First-principles data

compound & symmetry & functional & volume [Å³/atom] & experimental value \\
\hline
YThFe4Ge2Si2 & P4/mmm & DFT-r2SCAN & 16.8 & - \\
MgCdAg2 & P4/mmm & PET-OMAD-S (machine-learned potential) & 17.9 & MgCdAg2 (Fm-3m): volume = 18.29 Å³/atom (diffraction) \\
PdS (palladium monosulfide) & P42/mmc, #131 & DFT-PBEsol & 18.5 & PdS (P42/m): volume = 17.07 Å³/atom (diffraction) \\
Pt2NiMgO6 & Cmmm, #65 & r2SCAN+U & 10.6 & - \\
PtBaP & P213, #198 & r2SCAN+rVV10 & 23.3 & - \\
GaSn8Ge & P1 & DFT-r2SCAN & 32.5 & - \\
Ni3CoY4Sb4 & P-43m, #215 & DFT-PBEsol & 20.6 & - \\
ScLu3S2Cl4 & P3m1, #156 & r2SCAN+rVV10 & 21.8 & - \\
BeHg2BiF7 & P-1, #2 & DFT-HSE06 & 16.5 & - \\
LuSBr & Pmmn, #59 & HSE06+D3 & 26.9 & - \\
Hg8NiK & Fm-3m, #225 & DFT-r2SCAN & 27.5 & - \\
PdLi2NaH3 & P4/mmm, #123 & DFT-r2SCAN & 11.0 & - \\